Measured properties

| compound | unit cell volume [Å³], lab-measured |
|---|---|
| C8H12O3 (P-1, Z = 2, 295 K, diffraction) | 418.3 |
| BaSeO4 (Pnma, Z = 4, diffraction) | 375.5 |